Calculated properties

Crystal, Space group, Theory, B0 [GPa], experiment
CrW, Pm-3m, PBEsol, 305, -
AlZrCN, R3m, PBEsol, 225, -
rock-salt NaI, -, PBE, 16, "bulk modulus = 15.1 GPa (NaCl structure, 298 K, adiabatic)"
HfTaNb2C4, I-4m2, r²SCAN, 302, -
FeSe2, Pa-3, r²SCAN, 124, "FeSe2 (marcasite-type orthorhombic, Pnnm): bulk modulus = 121.6 GPa (single crystal, 300 K, single-crystal X-ray microdiffraction in diamond anvil cell)"
CsCuCl3, I4/mcm, r2SCAN+rVV10, 24, "CsCuCl3 (distorted hexagonal perovskite, P6522): bulk modulus = 17 GPa (300 K, synchrotron powder XRD in diamond anvil cell)"
W2MoN3, P-6m2, PBEsol, 387, -
ZrSiC2, P3m1, PBEsol, 165, -
TiWC, P3m1, PBEsol, 257, -
B20 RuSi, -, PBEsol, 231, -
Si3C5, P-43m, PET-OMAD-S (machine-learned potential), 232, -
rock-salt LaSe, Fm-3m, LDA, 84, "bulk modulus = 74 GPa (powder, synchrotron X-ray diffraction in a diamond anvil cell)"